Computed values

We ran r2SCAN+U+rVV10 on RbAgCoCl4 (space group P21/m) and found that its calculated electronic band gap is 3.0 eV.
We ran DFT-HSE06 on Rb₄RhSCl₁₂ (space group P4/mmm, no. 123) and found that its calculated electronic band gap is 0.7 eV.
When Ge₃Si (space group Pmc2₁, no. 26) is calculated with DFT-HSE06, the calculated electronic band gap is 0.6 eV.
When Rb₂AgF₅ (space group P4/mmm, no. 123) (uniaxial [100] strain of -1.5%) is calculated with PBEsol+D3(BJ), the calculated electronic band gap is 0.0 eV.
When Ga4NAs2P (space group R3m) (at 5 GPa) is calculated with revTPSS, the calculated electronic band gap is 0.0 eV.
We ran DFT-r2SCAN on Sc₂GeN₂ (space group P4/nmm, no. 129) and found that its calculated electronic band gap is 0.0 eV.
We ran DFT-HSE06 on In2GaP2As (space group I-4m2) (+3% biaxial strain in the (001) plane, other dimensions held) and found that its calculated electronic band gap is 0.9 eV.
We ran vdW-DF on Sc4P3Se (space group I4/mmm) and found that its calculated electronic band gap is 0.0 eV.
We ran DFT-HSE06 on WAlO₄ (space group C2/m, no. 12) and found that its calculated electronic band gap is 2.3 eV.
We ran revTPSS on Ti₂Mo₂Se₅Te₃ (space group P3m1, no. 156) (with the lattice vectors of W₂Mo₂Se₅Te₃) and found that its calculated electronic band gap is 0.0 eV.
When Sc3SbBi2 (space group P-3m1) is calculated with HSE03+SOC, the calculated electronic band gap is 0.0 eV.
When Mo2GaC MAX phase (space group P63/mmc) (+1.5% uniaxial strain along [11-20]) is calculated with DFT (LDA), the calculated electronic band gap is 0.0 eV. Experiment gives unstrained Mo2GaC (P63/mmc) a band gap of 0 eV (a metal, no gap).
We ran DFT-r2SCAN on V₂WMo (space group Fm3̄m, no. 225) (at a pressure of 1.5 GPa) and found that its calculated electronic band gap is 0.0 eV.
We ran HSE06+D3 on Se₅S₃ (space group P1, no. 1) and found that its calculated electronic band gap is 2.5 eV.
When Cs₂PaS₃ (space group C2/m, no. 12) is calculated with DFT-HSE06, the calculated electronic band gap is 2.4 eV.
When (C₆H₁₂N₁₀)Cl₂ (space group P1̄, no. 2) is calculated with DFT-HSE06, the calculated electronic band gap is 3.0 eV.
When In3Ga5P2As6 (space group R3m) (at 2 GPa) is calculated with DFT-r2SCAN, the calculated electronic band gap is 0.4 eV.
We ran DFT-HSE06 on magnesium metaborate (space group P2₁/c, no. 14) and found that its calculated electronic band gap is 8.1 eV.
When Ca₃Pa₂ZrN₆ (space group C2/m, no. 12) is calculated with DFT-r2SCAN, the calculated electronic band gap is 0.0 eV.
When Ca₃AuIn₃Sn₂ (space group P6̄2m, no. 189) is calculated with DFT-HSE06, the calculated electronic band gap is 0.0 eV.
We ran DFT-HSE06 on lithium hexafluoroantimonate (space group R3̄, no. 148) and found that its calculated electronic band gap is 7.3 eV.
When wurtzite zinc polonide is calculated with DFT-HSE06, the calculated electronic band gap is 0.5 eV.
We ran DFT-HSE06 on Ca₂FeAl₂Si₃O₁₃ (space group P2₁/m, no. 11) and found that its calculated electronic band gap is 1.9 eV.
We ran DFT-r2SCAN on Ga₄Al₃P₄As₃ (space group Imm2, no. 44) and found that its calculated electronic band gap is 1.5 eV.